Compound & Symmetry & Theory & Cell volume per atom [A^3/atom] & measured \\
\hline
barium silver antimonide (BaAgSb) & P6_3/mmc & PET-OMAD-S (machine-learned potential) & 30.5 & volume = 30.99 Å³/atom (diffraction) \\
scandium platinum germanide (Sc2PtGe) & P2_1/m & r²SCAN & 19.1 & - \\